Simulation summary

Task: estimate the r2SCAN+rVV10 result for BiSr₃O₃I₃ (space group P2₁/m).
Answer: density 5.14 g/cm³, energy above competing phases 9 meV/atom and cohesive energy 4.37 eV/atom

Task: estimate the DFT (PBEsol) result for AlB₂P₃ (space group Imm2).
Answer: longitudinal speed of sound in a polycrystal 9.598 km/s, transverse speed of sound in a polycrystal 5.798 km/s and elastic Debye temperature 789.2 K

Task: estimate the r2SCAN meta-GGA result for InAg₂Au (space group P6̄m2) (remark: without LO-TO splitting).
Answer: top optical phonon 159 cm-1

Q: What does DFT (PBEsol) give for CaIn2 (space group P63/mmc)?
A: The lattice constant a is 4.874 Å, the lattice constant c is 7.638 Å, the density is 5.700 g/cm³, the mean distance to the nearest neighbour is 3.008 Å and the shortest distance between two atoms is 2.906 Å.
In the lab, CaIn2 (P63/mmc) shows a = 4.9, c = 7.75 Å (CaIn2 type).

Q: What does DFT (PBEsol) give for TaVN (space group P3m1) (on the lattice of TaVC)?
A: The resistivity from phonons at 300 K (in the basal plane) is 16.89 μΩ cm, the resistivity from phonons at 300 K (along c) is 14.35 μΩ cm, the electron-phonon coupling constant λ is 0.373 and the electrons' mean free path at 300 K is 6.574 nm.

Q: What does GW (G0W0 from PBE) give for zinc blende BP (space group F4̄3m) (biaxial ε_∥ = +3%, (001) plane)?
A: The calculated smallest direct gap is 3.845 eV.
In the lab, BP (F-43m) shows a smallest direct gap of 4.25 eV (film, photo- and electroreflectance).

Q: What does r2SCAN+rVV10 give for Sn₂Bi₂Te₂S₃ (space group P3̄m1)?
A: The energy of formation is -0.38 eV/atom.

Q: What does r2SCAN meta-GGA give for Ti₉Sr₇P₄O₁₆ (space group P4/mmm)?
A: The density is 4.72 g/cm³, the energy above competing phases is 24 meV/atom, the cohesive energy is 6.03 eV/atom and the states at Fermi level is 0.30 per eV per atom.

Task: estimate the HSE06 hybrid DFT result for brookite (TiO₂) ((100) biaxial strain, ε_∥ = +3%, ε_⊥ = 0).
Answer: calculated smallest direct gap 4.080 eV
In the lab, unstrained TiO2 (brookite, Pbca) shows a band gap of 3.23 eV.

Task: estimate the r2SCAN+rVV10 result for CsH (space group P6₃/mmc).
Answer: energy of formation -0.29 eV/atom
In experiments on CsH (Fm-3m), the formation enthalpy is -12 kcal/mol (298 K).

Q: What does r2SCAN meta-GGA give for Cs2KOsO6 (space group P1)?
A: The density is 4.04 g/cm³ and the cohesive energy is 4.10 eV/atom.

Q: What does r2SCAN+rVV10 give for VSnF₈ (space group Cmmm) (remark: the magnetic order is undecided)?
A: The largest atomic moment is 0.76 μB, the magnetisation is 0.10 T and the lead of parallel spins over the best other order is 0.0 meV per magnetic atom.

Task: estimate the an optimally tuned hybrid (PBE-based, with a spin-orbit correction) result for TaTl₃Se₄ (space group I4̄3m).
Answer: calculated excess of the least direct gap over the band gap, by the optimally tuned hybrid 0.11 eV

Q: What does HSE06 hybrid DFT give for Bi₂O₂S (space group Cmce)?
A: The calculated band gap is 1.58 eV.

Task: estimate the HSE06+D3 result for wurtzite GaSb.
Answer: electronic permittivity 12.42, lowest optical vibration at Γ 40 cm⁻¹ and highest vibration at Γ, with the longitudinal shift 247 cm⁻¹
In the lab, GaSb (zincblende, F-43m) shows an electronic permittivity of 14.

Q: What does r2SCAN+D4 give for MoSeS (space group P-6m2)?
A: The net moment is 0.00 μB/atom.

Q: What does PET-OMAD-S (machine-learned potential) give for CuRh3 (space group Pm-3m)?
A: The energy of formation is 0.11 eV/atom.

Q: What does r2SCAN meta-GGA give for low cristobalite (SiO₂)?
A: The volume is 14.3 Å³/atom.
In experiments on it, the volume is 14.27 Å³/atom (296 K, diffraction).

Q: What does r2SCAN meta-GGA give for NaGeP (space group R3m)?
A: The electronic permittivity is 8.90.

Task: estimate the r2SCAN meta-GGA result for PbHgSr₂ (space group Fm3̄m).
Answer: volume 33.2 Å³/atom

Task: estimate the PET-OMAD-S (machine-learned potential) result for NbMo3 (space group Fm-3m).
Answer: volume 15.8 Å³/atom

Task: estimate the r2SCAN meta-GGA result for omeiite (OsAs2) (space group Pnnm).
Answer: density 11.04 g/cm³, energy above competing phases -184 meV/atom and cohesive energy 4.90 eV/atom
In the lab, it shows a density of 11.21 g/cm³ (omeiite).

Q: What does DFT-LDA give for CaSr₃F₈ (space group Pm3̄m)?
A: The volume is 14.5 Å³/atom.

Task: estimate the DFT (PBE) result for WMo₃S₈ (space group Imm2).
Answer: calculated smallest direct gap 1.538 eV